compound  space group  case  method  remark  result  measured
ordered W0.875Mo0.125Se2  P-6m2  negative charge carriers (e⁻)  HSE06 + SOC  -  absolute Seebeck coefficient S(T = 600 K) at doping level N = 1e+18 cm⁻³ -662 μV/K; absolute Seebeck coefficient S(T = 600 K) at doping level N = 1e+19 cm⁻³ -465 μV/K; absolute Seebeck coefficient S(T = 600 K) at doping level N = 1e+20 cm⁻³ -271 μV/K; absolute Seebeck coefficient S(T = 600 K) at doping level N = 1e+21 cm⁻³ -110 μV/K  -
Mg2Pd4Ag3  C2/m  -  r²SCAN  -  CIELAB lightness L* 81; colour parameter a* 0.00; b* value 6; chroma (C*_ab) 6  -
BaSn(IO3)6  R3  -  r²SCAN  -  cell volume per atom 16 Å^3/atom  -
Cr2Pd2Ag3Au  Fmmm  -  SevenNet-l3i5 (machine-learned potential)  doubtful: it relaxed to a cell whose proportions differ from the given one's by over 8%  formation enthalpy 0.1 eV/atom  -
Ba2Zr3S8  C2/m  -  r²SCAN+rVV10 shifted to the HSE06 gap  -  real part of the refractive index at 589 nm with the electric field 8° off the a axis 2.59; refractive index approximately perpendicular to (001) at a wavelength of 589 nm 2.74; b-axis refractive index at 589 nm 2.80  -
Zn3SiAs2Se2  P-4m2  -  r²SCAN+rVV10  -  magnetic moment per atom 0.0 μB/atom  -
MnAu6Al2  C2/m  -  r²SCAN  -  cell volume per atom 17 Å^3/atom  -
K2AlF5·H2O  Cmcm  -  r²SCAN  -  ε(0) 6  -
Fe(SeO3)F  P2_1/c  (0 1 0) surface plane, terminated by F (out of O2F), with a half-occupied layer of Fe, Se, O, O2F, 2 O (out of O2F) and O beneath, from the bulk band edges  r²SCAN+U  -  E_vac − E_CBM 5.8 eV  -
Y4C7  P2_1/c  negative charge carriers (e⁻)  r²SCAN + SOC  The undoped crystal's own electrons and holes change the coefficient by 10 μV/K or more up to 10¹⁹ per cm³ at 900 K, and the second set's often at heavier doping and lower temperature too. Those values hang on the gap, and on giving electrons and holes the same relaxation time. r2SCAN usually makes a gap too narrow. HSE06 gives these bands a gap of 1.19 eV  maximum PF/τ at 300 K 14 ×10¹⁰ W/(m K² s); maximum PF/τ at 600 K 28 ×10¹⁰ W/(m K² s); maximum PF/τ at 900 K 37 ×10¹⁰ W/(m K² s)  -
boron thiophosphate  I222  aluminum substituting for boron, defect formation energy minimized over growth conditions  r²SCAN+rVV10 with HSE06 band edges  -  defect formation energy at the valence band maximum (q = 0) 0.30 eV  -
Cd2GeSiP4  I-4  neutral Cd vacancy, site 2c at 0 0.5 0.25, Cd-rich  r²SCAN  -  formation energy of the unrelaxed defect 3.53 eV  -
D022 VPt3  I4/mmm  +1.2% biaxial strain in the (001) plane  PBEsol+DMFT  -  largest lasting magnetic moment of any d shell in the paramagnetic regime 0.610 μ_B; maximum equal-time d-shell moment 1.955 μ_B; quasiparticle mass enhancement factor m*/m_b 1.348  -
GeSn (Sn fraction 0.5)  Fd-3m  configurationally random alloy  r²SCAN  -  mixing energy 54.0 meV/atom; Ω (regular solution model) 0.216 eV per shared site; theoretical density 5.53 g/cm^3; volume expansion relative to Vegard's rule 0.3 %  -
monoclinic gallium(III) sulfide  -  chromium substituting for gallium, 4a (0.16, 0.4, 0.49)  HSE  -  (0/1+) charge transition level above the VBM 0.28 eV; (0/1+) charge transition level below the CBM 2.67 eV; (1-/0) charge transition level above the VBM 1.37 eV; (1-/0) charge transition level below the CBM 1.58 eV  -
CsLiThBr6  P-31c  -  r²SCAN+rVV10  -  m_h (∥ ab) 9.8 m_e; hole mass parallel to the c-axis 21 m_e  -
amorphous Zn56In44 oxide  -  -  r²SCAN+rVV10  a learned potential made the glass  mass per unit volume 6.23 g/cm^3  -
2H-niobium disulfide  -  -  r²SCAN+rVV10  -  bulk elastic modulus 51 GPa  NbS2 (3-layer polytype, R3m): bulk modulus 57 GPa (powder X-ray diffraction in a diamond anvil cell to 14 GPa)
gallium bismuthide  P4/nmm  -  r²SCAN+rVV10  -  unscreened plasma energy of the conduction electrons 3.81 eV; minimum unscreened plasma energy over polarizations 3.16 eV; ħω of the lowest plasmon 13.78 eV; solar absorptance of an opaque sample 43 %; visible light transmittance of a 10 nm film 14 %; hyperbolic bandwidth 0.00 eV  -
CaMgPd2Ge2  P-3m1  -  r²SCAN  -  average partial charge on calcium by Bader partitioning 1.44 e; average partial charge on magnesium by Bader partitioning 1.62 e; average partial charge on palladium by Bader partitioning -1.06 e; average partial charge on germanium by Bader partitioning -0.47 e  -
Au5Zn4Ge  P4/mmm  -  HSE  doubtful: it includes the strain energy of another functional's geometry  formation enthalpy -0.1 eV/atom  -
Zr12In3Bi  Pmmm  -  r²SCAN  -  average partial charge on zirconium by Bader partitioning 0.53 e; average partial charge on indium by Bader partitioning -1.58 e; average partial charge on bismuth by Bader partitioning -1.55 e  -
MnTiN  P4/nmm  double counting: fixed, bands: pbesol, kelvin: 600  PBEsol+DMFT at 600 K with a fixed double counting  -  DMFT magnetic-ion character of the band-edge states (lesser of the two edge values, 0 if there is no gap or a broad band defines it) 0.00 %  -
Ba4O3  P-43m  -  r²SCAN+rVV10 shifted to the HSE06 gap  -  direct-transition absorption coefficient α(589 nm) 20 per μm; maximum theoretical PV efficiency for a 0.5-micrometer-thick absorber (direct absorption only) 10.9 %  -
Tm6Mn23  Fm-3m  -  r²SCAN  -  Tm 5d partial density of states at the Fermi level per eV per Tm atom 0.52; Mn 3d partial density of states at the Fermi level per eV per Mn atom 0.28  -
FePtNi4  C2/m  -  PBEsol+DMFT  -  largest lasting magnetic moment of any d shell in the paramagnetic regime 2.586 μ_B; maximum equal-time d-shell moment 2.801 μ_B  -
Ba2Nb2O7  Cmc2_1  hole-type charge carriers  HSE06 + SOC  -  absolute Seebeck coefficient S(T = 600 K) at doping level N = 1e+18 cm⁻³ 765 μV/K; absolute Seebeck coefficient S(T = 600 K) at doping level N = 1e+19 cm⁻³ 567 μV/K; absolute Seebeck coefficient S(T = 600 K) at doping level N = 1e+20 cm⁻³ 368 μV/K; absolute Seebeck coefficient S(T = 600 K) at doping level N = 1e+21 cm⁻³ 162 μV/K  -
CoNi3  P6_3/mmc  -  r²SCAN  -  distance between the nearest cobalt and nickel atoms 2.46 Å; nearest-neighbour spacing d(Ni–Ni) 2.46 Å  -
Ti6Co2Ni  Fmmm  -  r²SCAN  -  average Bader volume of Co 17.9 Å3; average Bader volume of Ni 17.9 Å3  -
VBO4  I-4  -  GW (G0W0@r²SCAN)  -  Z_VBM 0.73; spectral weight of the quasiparticle peak at the CBM 0.72  -
Mo3Se4S2  P3m1  -  r²SCAN+rVV10 and r²SCAN  -  frequency of the strongest Raman-active phonon 247 1/cm; percentage contribution of the strongest mode to the total integrated Raman intensity 52; Raman scattering efficiency of the most intense mode 2400 ×10⁻⁹ per cm per sr; Raman efficiency summed over all modes 4600 ×10⁻⁹ per cm per sr; average electronic dielectric constant 11.99  -
NaAuI6  P-1  -  r²SCAN+rVV10  -  elastic stiffness constant C44 8.0 GPa; elastic stiffness constant C55 7.7 GPa; elastic stiffness constant C66 8.0 GPa; elastic stiffness constant C14 6.7 GPa; elastic stiffness constant C15 -0.2 GPa; elastic stiffness constant C16 0.7 GPa  -